## HfTa3Nb4 (space group P4/mmm)
GGA-PBEsol results
lowest optical-branch frequency at the BZ center (negative for an imaginary mode): 80.55 1/cm
basal-plane ρe-ph at 300 K: 27.77 μΩ-cm
c-axis ρe-ph at 300 K: 29.99 μΩ-cm
e-ph coupling constant: 1.524
electron mean free path λ (300 K): 1.760 nm

## CuSnBi (space group I4mm)
LDA results
bulk modulus B0: 69 GPa

## orthorhombic GdAlO3 (100) covered by monoclinic ScTaO4 (110)
r²SCAN+rVV10 results
work of separation per unit area: 1.74 J/m2
shortest distance across the interface: 2.12 Å
interface dipole potential: 0.904 eV

## CuSbTeO6 (space group P-31c)
r²SCAN+U results
plasma energy ħω_p: 0.58 eV
rms band velocity at the Fermi level: 1.90 ×10⁵ m/s
product of electrical resistivity ρ and carrier mean free path λ: 422 ×10⁻¹⁶ Ω m²
smallest principal plasma frequency: 0.53 eV
Drude plasma energy (maximum over directions): 0.60 eV
resistivity scaling figure of merit ρλ for the best axis: 419 ×10⁻¹⁶ Ω m²

## MgBeZn2Se4 (space group R3m)
HSE06 results
lowest optical-branch frequency at the BZ center (negative for an imaginary mode): 43.87 1/cm

## ordered Mg0.5Cd0.5PuO4 (space group Cmmm)
r²SCAN results
one-dimensional r.m.s. amplitude of vibration of magnesium atoms at 0 K: 0.053 Å
one-dimensional r.m.s. amplitude of vibration of cadmium atoms at 0 K: 0.037 Å
one-dimensional r.m.s. amplitude of vibration of plutonium atoms at 0 K: 0.026 Å
one-dimensional r.m.s. amplitude of vibration of oxygen atoms at 0 K: 0.060 Å

## Zr4Zn2In5 (space group P2/m)
HSE06 results
cell volume per atom: 20.9 Å3/atom

## β-plumbous fluoride
B3LYP results
computed VBM–CBM gap: 6.15 eV
experimental value: band gap 5.84 eV (298 K, reflectance)

## ordered CdGeAs0.5P1.5 (space group C2), Sn-for-As substitution
the study of a defect (r²SCAN, against HSE06's band edges) results
energy of formation of the defect with the Fermi energy at the gap centre, in the growth limit that favours it: 1.47 eV
ΔHf of the defect at EF = E_VBM + Eg/2 on its energetically preferred site, in its most favorable growth limit: 1.47 eV

## Sr2Sb2O2Se3 (space group C2/m)
r²SCAN with spin–orbit coupling results
remark: The undoped crystal's own electrons and holes change the coefficient by 10 μV/K or more up to 10¹⁸ per cm³ at 900 K, and the second set's often at heavier doping and lower temperature too. Those values hang on the gap, and on giving electrons and holes the same relaxation time. r2SCAN usually makes a gap too narrow. HSE06 gives these bands a gap of 1.12 eV
intrinsic Seebeck coefficient along the direction of highest electrical conductivity at 600 K: -403 uV/K
intrinsic Seebeck coefficient along the direction of highest electrical conductivity at 900 K: -223 uV/K
undoped Seebeck coefficient along the second-best conducting direction at 600 K: 350 uV/K
undoped Seebeck coefficient along the second-best conducting direction at 900 K: 246 uV/K
Seebeck coefficient S of the undoped material at 600 K along the principal axis of lowest conductivity: 596 uV/K
Seebeck coefficient S of the undoped material at 900 K along the principal axis of lowest conductivity: 429 uV/K

## Ag2SiTe2Se (space group Cmc21), holes
HSE06 with spin–orbit coupling results
Seebeck coefficient at 300 K and a carrier concentration of 1e+18 cm⁻³: 493 uV/K
Seebeck coefficient at 300 K and a carrier concentration of 1e+19 cm⁻³: 299 uV/K
Seebeck coefficient at 300 K and a carrier concentration of 1e+20 cm⁻³: 130 uV/K
Seebeck coefficient at 300 K and a carrier concentration of 1e+21 cm⁻³: 44 uV/K

## HfTi4Ni (space group P4/mmm)
r²SCAN results
real permittivity ε′ at 633 nm: -7.3
imaginary dielectric function ε2(633 nm): 18

## ZrMo2NbN4 (space group P4/mmm)
SevenNet-0 (machine-learned potential) results
cell volume per atom: 10.9 Å3/atom

## CaZnBi (space group C2/m)
r²SCAN+rVV10 results
plasma energy ħω_p: 0.29 eV
rms band velocity at the Fermi level: 2.09 ×10⁵ m/s
smallest principal plasma frequency: 0.23 eV
Drude plasma energy (maximum over directions): 0.33 eV

## CdAg3 (space group P-6m2)
GGA-PBEsol results
DOS near EF (about ±0.2 eV): 0.286 states/eV per atom
direction-averaged Drude plasma frequency: 8.390 eV
intraband plasma energy for polarisation parallel to the basal plane: 8.142 eV
Drude ħω_p (c-axis component): 8.866 eV
direction-averaged ρλ: 9.297 10⁻¹⁶ Ω m²
ρλ perpendicular to the c-axis: 9.420 10⁻¹⁶ Ω m²

## β-tungstia (space group Pbcn), ε_[100] = -0.5%, uniaxial
GGA-PBEsol results
remark: doubtful: the cells may differ in a second way, such as a distortion that only some of them made, so their differences needn't come from the stated change
computed minimum direct band gap: 1.292 eV
experimental value: unstrained WO3 (P21/c): smallest direct gap 3.5 eV (direct optical gap, photoelectrochemical)